Simulation summary

According to PBEsol, Lu3C [Immm] (remark: without LO-TO splitting) has a highest-frequency Γ mode without LO–TO splitting of 405 cm^-1.

According to PBEsol, Ba3SrTa2O9 [P-3m1] (+2% biaxial strain in the (0001) plane, other dimensions held) (remark: without LO-TO splitting) has a highest-frequency Γ mode without LO–TO splitting of 804 cm^-1.

At the r2SCAN level, ordered Ga1.75Al0.25O3 [P-1] (remark: without LO-TO splitting) shows a highest-frequency Γ mode without LO–TO splitting of 773 cm^-1.

According to PBEsol, Al3Ga2Se8 [C2/m] (remark: without LO-TO splitting) has a highest-frequency Γ mode without LO–TO splitting of 337 cm^-1.

According to MACE-MPA-0 (machine-learned potential), AlMoNbTi [P4mm] (remark: without LO-TO splitting) has a highest-frequency Γ mode without LO–TO splitting of 277 cm^-1.

As measured, Cu3N (cubic anti-ReO3, Pm-3m) has a highest zone-centre phonon of 629.1 cm⁻¹ (film, FTIR reflectivity and transmissivity). At the PBEsol level, Cu3N [P6322] (remark: without LO-TO splitting) shows a highest-frequency Γ mode without LO–TO splitting of 523 cm^-1.

At the r2SCANh level, rhombohedral Nb2PbO6 [R3m] (remark: without LO-TO splitting) shows a highest-frequency Γ mode without LO–TO splitting of 937 cm^-1.

According to AM05, RhKS2 [P-3m1] (remark: without LO-TO splitting) has a highest-frequency Γ mode without LO–TO splitting of 324 cm^-1.